{"compound": "monoclinic SrNb2O6", "space_group": "C2/m", "method": "r2SCAN", "electron mass (along b) [m_e]": 0.61, "electron mass (at 4° from the normal to the bc plane) [m_e]": 1.6, "electron mass (at 4° from c) [m_e]": 6.7}
{"compound": "orthorhombic BaCuScSeS2", "space_group": "Cmcm", "system": "(100) face, top layer BaCuScSeS2, then BaCuScSeS2, from the bulk band edges", "method": "HSE06", "surface electron affinity [eV]": 2.72}
{"compound": "Sc2Pd2Ag", "space_group": "P4/mbm", "method": "r2SCAN", "mean Bader charge (Sc) [e]": 1.63, "mean Bader charge (Pd) [e]": -1.36, "mean Bader charge (Ag) [e]": -0.53}
{"compound": "tetragonal GaNbO4", "space_group": "I-4", "method": "r2SCAN+rVV10", "remark": "without LO-TO splitting", "top optical phonon [cm⁻¹]": 1011}
{"compound": "cubic ZnNi5Se8", "space_group": "F-43m", "method": "HSE06", "sizes of the largest moments within atomic spheres (Ni) [μB]": 1.27, "sizes of the largest moments within atomic spheres (Se) [μB]": 0.15}
{"compound": "orthorhombic La2Mg2In3", "space_group": "Cmcm", "method": "r2SCAN", "states at the Fermi level per eV per atom of its element (La 5d)": 0.61, "states at the Fermi level per eV per atom of its element (La 4f)": 0.056, "states at the Fermi level per eV per atom of its element (In 5s)": 0.013, "states at the Fermi level per eV per atom of its element (In 5p)": 0.29}
{"compound": "trigonal Sc2HfCo3", "space_group": "P-3m1", "method": "r2SCAN", "plasma frequency [eV]": 4.41, "rms Fermi velocity [×10⁵ m/s]": 5.69, "resistivity times mean free path [×10⁻¹⁶ Ω m²]": 14.8, "lowest plasma frequency [eV]": 4.23, "highest plasma frequency [eV]": 4.50, "resistivity times mean free path along best axis [×10⁻¹⁶ Ω m²]": 14.2}
{"compound": "rhombohedral Ag6NiF12", "space_group": "R-3", "system": "(21-31) face", "method": "r2SCAN", "work function [eV]": 6.53}
{"compound": "trigonal CsPbO6I", "space_group": "P312", "system": "under 5 GPa", "method": "r2SCAN", "static permittivity": 7.7}
{"compound": "beta-CoAl", "method": "r2SCAN", "highest mode slope [cm-1/GPa]": 3.2, "highest mode Gruneisen parameter": 1.64, "least Gruneisen parameter of modes from 50 cm-1": 1.64, "bulk modulus [GPa]": 174, "experiment": "bulk modulus = 162 GPa"}
{"compound": "NaCl-type ZrAs", "system": "(111) face, top layer a half-occupied layer of Zr, then As", "method": "r2SCAN", "outer atoms move out from slab middle (Zr) [Å]": -0.50}
{"compound": "hexagonal LaHfSn3", "space_group": "P63/mmc", "system": "119Sn Mössbauer spectroscopy", "method": "r2SCAN", "isomer shift against CaSnO3 or SnO2 (Sn) [mm/s]": 1.94, "quadrupole splitting (Sn) [mm/s]": 0.65, "field gradient Vzz (Sn) [×10²¹ V/m²]": 6.82, "field gradient's asymmetry (Sn)": 1}
{"compound": "Fm-3m LiBr(100)/P41212 MgAs4(100) heterointerface, coincidence cell 2", "method": "r2SCAN+rVV10 with HSE06 band edges", "valence offset (film less substrate) [eV]": -2.17, "conduction offset (film less substrate) [eV]": 2.56}
{"compound": "MgMnC2O6", "space_group": "R-3", "system": "neutral Mg-on-Mn antisite, 40-atom cell", "method": "HSE06", "computed widest gap near the Fermi level [eV]": 5.562, "computed gap between filled and empty levels [eV]": 5.562, "net spin moment of the cell [μB]": 15, "largest spin moment on one atom [μB]": 4.495}
{"compound": "trigonal CaRu2O6", "space_group": "P-31m", "system": "600 K", "method": "r2SCAN", "cubic forces at classical thermal displacements percent of harmonic": 23, "four phonon percent of heat carrying phonons scattering": 11, "tunnelling percent of conductivity": 9}
{"compound": "orthorhombic ScNiGe3", "space_group": "Cmmm", "method": "r2SCAN", "field gradient Vzz (Sc) [×10²¹ V/m²]": 0.49, "field gradient's asymmetry (Sc)": 0.95, "quadrupole coupling size (Sc) [MHz]": 2.63, "highest NQR line (Sc) [MHz]": 0.508, "field gradient Vzz (Ni) [×10²¹ V/m²]": -2.86, "field gradient's asymmetry (Ni)": 0.23}